First-principles data

According to hybrid DFT (HSE06), Ag2BiNbO6 in R3 has a calculated band gap of 1.1 eV. According to G0W0 with spin-orbit coupling, 3R-AgScO2 has a calculated band gap of 3.7 eV. Experimentally, it has an optical gap of 3.8 eV (powder, diffuse reflectance). According to hybrid DFT (HSE06), CrV(BO3)2 in R-3 has a calculated band gap of 3.3 eV. According to hybrid DFT (HSE06), TlInSi2Se6 in Fdd2 has a calculated band gap of 2.7 eV. According to r2SCAN+rVV10, sulvanite-type Cu3TaS4 in P-43m has a calculated band gap of 2.1 eV. Experimentally, it has a band gap of 2.83 eV (powder, optical spectroscopy). According to DD-r2SCANH with spin-orbit coupling, RbAl(SO4)2 in P-3m1 has a calculated band gap of 10.6 eV. According to r2SCAN+SOC, B19 MoPt has a calculated band gap of 0.0 eV. At the DFT (r2SCAN) level, Eu2BeZnSi2 in P-6m2 shows a calculated band gap of 0.0 eV. At the r2SCAN+rVV10 level, RbIO3 in R3m shows a calculated band gap of 3.1 eV. When RbIO3 (R3m) is measured, the band gap is 4.0 eV (powder). At the GW (G0W0 from r2SCAN) level, NaCaTi2VSiO10 in C2 shows a calculated band gap of 4.9 eV. At the hybrid DFT (HSE06) level, SrLaGaO4 in I4mm shows a calculated band gap of 4.8 eV. According to DFT (r2SCAN), CaYHfB6 in P6mm has a calculated band gap of 0.0 eV. According to r2SCAN+rVV10, Cr2NbO5F in P1 has a calculated band gap of 1.9 eV. According to hybrid DFT (HSE06), ZnTe has a calculated band gap of 2.3 eV. In the lab, it shows a band gap of 2.39 eV (2 K). At the hybrid DFT (HSE06) level, Ca2Zn2P2Te in R3m shows a calculated band gap of 1.4 eV. According to hybrid DFT (HSE06), CuHg2S2I in Cmc21 has a calculated band gap of 0.8 eV. At the DFT-PBE level, Sc2Co in I4/mcm (lattice parameters set to Ta2Co values) shows a calculated band gap of 0.0 eV. At the hybrid DFT (HSE06) level, Pb2(NO3)F3 in Cm shows a calculated band gap of 4.4 eV. According to hybrid DFT (HSE06), ZnCr2F6 in P21/c has a calculated band gap of 3.4 eV. According to hybrid DFT (HSE06), LiTa(BO3)2 in R-3 has a calculated band gap of 5.8 eV. According to hybrid DFT (HSE06), a slab model of the (001) surface of NaAsF6 (~8 Å thick, indexed on the ordered crystal's axes, outermost F replaced by H) has a calculated band gap of 7.5 eV. According to r2SCAN+rVV10, RbReO2Cl4 in C2 (NM calculation) has a calculated band gap of 1.6 eV. At the PBE+rVV10L+U level, ordered Mg0.5Zn0.5O in P3m1 shows a calculated band gap of 2.2 eV. In the lab, Mg0.5Zn0.5O (alloy) shows a band gap of 4.5 eV (film, metastable solid solution). At the DFT (r2SCAN) level, CaC in C2/m shows a calculated band gap of 0.0 eV. At the LAK level, Li2PdO2 in Immm (uniaxial strain ∥ [010]: -2.25%) shows a calculated band gap of 1.6 eV. At the HSE06 with spin-orbit coupling level, Cs2AgCl4 in Cmmm shows a calculated band gap of 0.5 eV. According to DFT (r2SCAN), L21 Ru2ZrSn has a calculated band gap of 0.0 eV. According to DFT-PBEsol, AlAs (ε_biax = -2.25% in the (001) plane) has a calculated band gap of 1.1 eV. As measured, unstrained AlAs (F-43m) has a band gap of 2.16 eV (298 K). At the hybrid DFT (HSE06) level, BaPtH4 in C2/c shows a calculated band gap of 3.7 eV. According to hybrid DFT (HSE06), two-layer pseudowollastonite (CaSiO3) in C2/c has a calculated band gap of 6.5 eV. At the DFT-PBE level, SrPd2Si2 in I4/mmm shows a calculated band gap of 0.0 eV. At the r2SCANh level, LaBN2 in R-3c shows a calculated band gap of 3.1 eV.